oldhamite (CaS), +1.6% biaxial strain in the (111) plane, other dimensions held; DFT (LDA); energy relative to the unstrained cell 5.311 meV/atom; mean in-plane stress, positive in tension 2.370 GPa
cubic NaLiO [F-43m]; PET-OMAD-S (machine-learned potential) (remark: doubtful: the cell and its end members may not have kept one structure); energy of mixing from Li2O and Na2O in the Fm-3m structure 149.1 meV/atom
Cr2O3(AsO4) [P1]; r2SCAN+U (remark: the magnetic order is undecided); net magnetic moment 0.30 μB per atom
rhombohedral CsRbI [R3m]; vdW-DF-cx; density 2.75 g/cm³; energy above competing phases 102 meV/atom; states at Fermi level 0.39 per eV per atom
ZrVGe2 [P4/mmm]; DFT (r2SCAN) (remark: doubtful); lowest optical phonon at the zone centre (negative if imaginary) 102.7 cm⁻¹
rhombohedral Ti<sub>2</sub>NO [R-3m]; DFT-PBEsol; density of states within about 0.2 eV of the Fermi level 0.404 states/eV per atom; mean Fermi velocity 5.362 10⁵ m/s
zincblende BeSe; DFT (r2SCAN); density 4.25 g/cm³; cohesive energy 4.10 eV/atom [experimental value: density 4.315 g/cm³ (sphalerite), cohesive energy 725 kJ/mol (heats of formation)]
cubic NiCu<sub>2</sub>Pt [F-43m]; MACE-MPA-0 (machine-learned potential); volume 12.8 Å³ per atom
rhombohedral TiSiC<sub>2</sub> [R3m]; DFT (r2SCAN); formation energy -0.23 eV per atom
PdZrSe2 [P3m1]; DFT (r2SCAN); volume 22.2 Å³ per atom
orthorhombic CsAu<sub>2</sub>As [Pnma]; DFT (r2SCAN); formation energy -0.45 eV per atom
TlInS<sub>2</sub>-II; r2SCAN+rVV10; net magnetic moment 0.00 μB per atom
ZrPtGe [F-43m], at 6 GPa; GW (G0W0@PBEsol); calculated smallest direct gap 2.456 eV
α-AlF<sub>3</sub> [R-3c]; DFT-PBEsol; volume 11.1 Å³ per atom [experimental value: volume 10.90 Å³/atom (diffraction)]
tetragonal UCo<sub>4</sub>B<sub>4</sub> [P4<sub>2</sub>/nmc]; DFT-PBE; volume 9.7 Å³ per atom [experimental value: volume 10.16 Å³/atom (diffraction)]
TiCrH4 [P4/mmm]; DFT (r2SCAN); net magnetic moment 0.44 μB per atom
cubic Cu<sub>3</sub>TiSe<sub>4</sub> [P-43m]; PBEsol with the coupling to phonons; Sommerfeld coefficient γ 29.43 mJ/(mol K²)
Nb3SbS6 [P63/mcm]; hybrid DFT (HSE06); calculated band gap 0.46 eV
rhombohedral KNbO<sub>3</sub>, at 4 GPa; r2SCAN+rVV10; calculated band gap 2.46 eV
zincblende ZnS [F-43m]; r2SCANh; calculated least direct gap 3.37 eV; density 4.13 g/cm³; energy above competing phases -620 meV/atom [experimental value: band gap 3.68 eV (zincblende, 300 K), density 4.079 g/cm³ (cubic, single crystal, 302 K)]
CrAs [P63/mmc]; DFT-PBE; formation energy -0.19 eV per atom
rocksalt PbTe [Fm-3m]; hybrid DFT (HSE06); calculated band gap 1.13 eV [experimental value: band gap 0.29 eV (cubic, 300 K)]
Sn2ClF3 [P213]; r2SCAN with independent particles and HSE06's gap, at 589 nm; birefringence at 589 nm, if that lies below the direct gap 0.000; refractive index at 589 nm, if that lies below the direct gap 2.01
Ti3AlGe [Pm-3m]; DFT-PBE; volume 20.4 Å³ per atom
ScIn2Te3 [P-3m1]; DFT (r2SCAN); formation energy -0.76 eV per atom
rhombohedral Mg<sub>2</sub>SiGeO<sub>6</sub> [R3]; DFT-PBEsol; static dielectric constant 10.1
monoclinic B<sub>14</sub>Se<sub>2</sub>S<sub>3</sub> [Cm]; hybrid DFT (HSE06); calculated band gap 3.27 eV
rhombohedral AgScTe<sub>2</sub> [R-3m]; r2SCAN+rVV10; formation energy -0.87 eV per atom
monoclinic Ra<sub>2</sub>CePaO<sub>6</sub> [C2/m]; DFT (r2SCAN) (remark: the magnetic order is undecided); largest atomic moment 0.93 μB; magnetisation 0.06 T; lead of parallel spins over the best other order 0.0 meV per magnetic atom
hexagonal HfTiN<sub>2</sub> [P-6m2], on the lattice of HfZrN2; DFT (r2SCAN); resistivity at 300 K 54.4 μΩ cm
orthorhombic Sr<sub>2</sub>CuO<sub>3</sub> [Immm]; DFT-PBE; density of states within about 0.2 eV of the Fermi level 0.117 states/eV per atom
tetragonal RbFeVO<sub>4</sub> [I-4]; r2SCAN+rVV10; calculated least direct gap 0.59 eV